GGA-PBEsol run on rhombohedral Al5 N2 P3 in R3m, using the Al5N2As3 cell parameters (remark: without LO-TO splitting) finished: highest phonon wavenumber at q = 0 (without LO–TO splitting) = 639 cm^-1
r²SCAN run on rhombohedral Al2 Bi3 Ga1 H3 Rb3 in R3, under uniaxial strain of +1% in the [1-100] direction (remark: without LO-TO splitting) finished: highest phonon wavenumber at q = 0 (without LO–TO splitting) = 1614 cm^-1
PET-OMat-S (machine-learned potential) run on trigonal Al4 As3 P1 in P3m1 (remark: without LO-TO splitting) finished: highest phonon wavenumber at q = 0 (without LO–TO splitting) = 423 cm^-1
GGA-PBEsol run on trigonal K5 P2 Rb1 in P3m1, -1.5% (0001) biaxial strain (remark: without LO-TO splitting) finished: highest phonon wavenumber at q = 0 (without LO–TO splitting) = 174 cm^-1
r²SCAN run on orthorhombic Al1 Ga2 P1 Sb2 in Imm2 (remark: without LO-TO splitting) finished: highest phonon wavenumber at q = 0 (without LO–TO splitting) = 381 cm^-1
PET-MAD-S 1.6 (machine-learned potential) run on trigonal Al1 Ga3 In2 N6 in P3m1 (remark: without LO-TO splitting) finished: highest phonon wavenumber at q = 0 (without LO–TO splitting) = 795 cm^-1
HSE06+D3(BJ) run on tetragonal S1 V2 in P4/nmm (remark: without LO-TO splitting) finished: highest phonon wavenumber at q = 0 (without LO–TO splitting) = 437 cm^-1
r²SCAN run on Be3ZnS3Te in R3m (remark: without LO-TO splitting) finished: highest phonon wavenumber at q = 0 (without LO–TO splitting) = 609 cm^-1
r²SCAN+rVV10 run on MoS2 in P-6m2 (remark: without LO-TO splitting) finished: highest phonon wavenumber at q = 0 (without LO–TO splitting) = 471 cm^-1 [measured: MoS2 (P63/mmc): highest zone-centre phonon = 470 cm⁻¹ (300 K, infrared reflectivity)]
HSE run on In2BBi3 in Cm (remark: without LO-TO splitting) finished: highest phonon wavenumber at q = 0 (without LO–TO splitting) = 524 cm^-1
r²SCAN run on TaMnRuSn in F-43m (remark: without LO-TO splitting) finished: highest phonon wavenumber at q = 0 (without LO–TO splitting) = 266 cm^-1
GGA-PBEsol run on rhombohedral Al3 Pd1 Zr2 in R-3m (remark: without LO-TO splitting) finished: highest phonon wavenumber at q = 0 (without LO–TO splitting) = 454 cm^-1